Simulation summary

CoV₂ (space group P3̄m1, no. 164); PET-OMat-S (machine-learned potential); V/N: 12.4 Å³/atom
CdThNAs (space group R3̄m, no. 166), uniaxial strain ∥ [112̄0]: +0.75%; revPBE0+SOC; V/N: 21.1 Å³/atom
ZnCu₂SiS₄ (space group Pmn2₁, no. 31); DFT (PBEsol); V/N: 17.5 Å³/atom [experimental value: volume = 18.26 Å³/atom (296 K, diffraction)]
Pb3ZrTiSnO9 (space group Cm); MACE-MPA-0 (machine-learned potential); V/N: 14.5 Å³/atom